{"formula": "AgCsCl2", "sg": "P4/nmm", "xc": "hybrid DFT (HSE06)", "calculated energy gap [eV]": 3.79, "measured": "AgCsCl2 (Cmcm): optical gap 4.38 eV (powder, indirect, microcrystals grown with NaCl additive (Na/Ag = 0.5), Tauc plot)"}
{"formula": "Dy2Tl", "sg": "Pmmn", "case": "(011) surface", "xc": "DFT (r2SCAN)", "vacuum work function [eV]": 3.44}
{"formula": "ThCr2Si2-type LaCo2P2", "sg": "I4/mmm", "xc": "WC", "electronic DOS in a window of about ±0.2 eV centered on the Fermi energy [states/eV per atom]": 0.664, "electron spin polarization in an energy window around E_F [%]": 28.57, "largest on-site spin moment [Bohr magnetons]": 0.517, "measured": "ordered moment 0.44 μB (tetragonal ThCr2Si2-type, for Co, neutron powder diffraction)"}
{"formula": "PaAgRbTe3", "sg": "Cmcm", "xc": "r2SCAN+rVV10", "4p orbital population per Rb atom (occupied states)": 6.0, "Rb 4p-band center vs. VBM (occupied states) [eV]": -11.74, "4d orbital population per Ag atom (occupied states)": 9.8, "Ag 4d-band center vs. VBM (occupied states) [eV]": -4.67, "6d orbital population per Pa atom (occupied states)": 2.6, "5f orbital population per Pa atom (occupied states)": 1.9}
{"formula": "TiHfPb2O6", "sg": "Imm2", "case": "P = 8 GPa", "xc": "DFT (r2SCAN)", "lowest q = 0 optical phonon frequency ν_opt (minus sign if imaginary) [1/cm]": 39.86}
{"formula": "cesium chloride (100)/gallium arsenide (100) heterojunction, coincidence cell 2", "xc": "r2SCAN+rVV10 with HSE06 band edges", "valence band offset ΔE_v (positive if lower in GaAs) [eV]": -3.30, "conduction band offset ΔE_c (positive if lower in GaAs) [eV]": 1.99}
{"formula": "Nb8PbO21", "sg": "P2/c", "xc": "DFT (r2SCAN)", "mass density [g/cm³]": 5.74, "decomposition energy (negative if stable) [meV/atom]": 0, "cohesive energy (E_coh) [eV per atom]": 6.60}
{"formula": "Zr3HfSb2P2", "sg": "P3m1", "xc": "DFT (PBEsol)", "atomic volume [A^3/atom]": 20.5}
{"formula": "V2HfC2", "sg": "Immm", "xc": "DFT (PBEsol)", "remark": "without LO-TO splitting", "highest-frequency Γ mode without LO–TO splitting [1/cm]": 711}
{"formula": "C14H15N3O5S2", "sg": "P1", "xc": "r2SCAN+rVV10", "E_hull [meV/atom]": 275, "cohesive energy (E_coh) [eV per atom]": 4.78, "mass density [g/cm³]": 1.57}
{"formula": "NpCu2Ba2S5", "sg": "C2/m", "xc": "r2SCAN shifted to the HSE06 gap", "calculated absorption onset energy minus bandgap [eV]": 0.34, "direct absorption onset at α = 10 μm⁻¹ [eV]": 2.08, "α at 589 nm (direct transitions only) [per μm]": 10, "ideal solar cell efficiency for a 0.5 μm thick absorber with direct absorption only [%]": 19.2}
{"formula": "RhSrF6", "sg": "R-3", "xc": "r2SCAN shifted to the HSE06 gap", "calculated absorption onset energy minus bandgap [eV]": 0.03, "direct absorption onset at α = 10 μm⁻¹ [eV]": 2.42, "α at 589 nm (direct transitions only) [per μm]": 0.00, "ideal solar cell efficiency for a 0.5 μm thick absorber with direct absorption only [%]": 7.3}
{"formula": "Ba3Sr2LaTe6", "sg": "C2/m", "xc": "r2SCAN+rVV10", "average Bader volume of Ba [Å^3]": 29.4, "average Bader volume of Sr [Å^3]": 20.8, "average Bader volume of La [Å^3]": 25.2, "average Bader volume of Te [Å^3]": 52.3}
{"formula": "In3RhMg12", "sg": "P4/mmm", "xc": "DFT (r2SCAN)", "4d-projected local density of states at the Fermi level per eV per rhodium atom": 0.55, "5s-projected local density of states at the Fermi level per eV per indium atom": 0.060, "5p-projected local density of states at the Fermi level per eV per indium atom": 0.71}
{"formula": "CsK3Au2BiSb", "sg": "Pm", "xc": "DFT (r2SCAN)", "mass density [g/cm³]": 5.459, "average nearest-neighbour interatomic distance [Å]": 3.129, "lattice parameter a [Å]": 6.414, "b-axis length [Å]": 6.864, "lattice constant c [Å]": 7.121, "conventional unit cell angle β [°]": 108.9}
{"formula": "C2H6O", "sg": "Pc", "xc": "r2SCAN+rVV10", "bandgap pressure coefficient α_P [meV/GPa]": 331, "calculated volume deformation potential of the band gap a_V [eV]": -3.34, "calculated direct-gap volume deformation potential a_V [eV]": -3.55, "hydrostatic bulk modulus [GPa]": 10.1}
{"formula": "CuPd3Sr2", "sg": "P6_3/mmc", "xc": "DFT (r2SCAN)", "imaginary part of the interband dielectric function at 3 eV": 11, "imaginary part of the interband dielectric function at 5 eV": 4.8}
{"formula": "V5CaO7", "sg": "P2_1/c", "xc": "r2SCAN+U", "E_f [eV per atom]": -2.48}
{"formula": "ScYSe3", "sg": "C2/m", "case": "Sc-on-Y antisite, growth conditions most conducive to defect formation", "xc": "r2SCAN+rVV10 with HSE06 band edges", "defect formation enthalpy with the Fermi energy at midgap [eV]": -0.02}
{"formula": "Ir3Nd2Ge5", "sg": "Ibam", "xc": "DFT (r2SCAN)", "atomic volume [A^3/atom]": 18.5}
{"formula": "rhombohedral lanthanum aluminate (01-12)/manganese selenide (100) interface", "xc": "r2SCAN+rVV10", "shortest distance across the interface [Å]": 1.98}
{"formula": "NiN4H10S2O8", "sg": "P-1", "xc": "r2SCAN+U+rVV10", "remark": "One compound that might be among its lowest competing phases, Ni9S8 (from the Materials Project, space group C222, with 34 atoms in its primitive cell), went uncalculated, so the energy above the hull may be too low", "E_hull [meV/atom]": 85}
{"formula": "ZrNbNiP", "sg": "P21/m", "xc": "DFT (r2SCAN)", "4d-projected local density of states at the Fermi level per eV per zirconium atom": 1.00, "4d-projected local density of states at the Fermi level per eV per niobium atom": 0.73, "3d-projected local density of states at the Fermi level per eV per nickel atom": 0.70, "3p-projected local density of states at the Fermi level per eV per phosphorus atom": 0.084}
{"formula": "SnIrGe", "sg": "F-43m", "xc": "DFT (r2SCAN)", "C11 [GPa]": 180, "C12 [GPa]": 119, "C44 [GPa]": 22.2}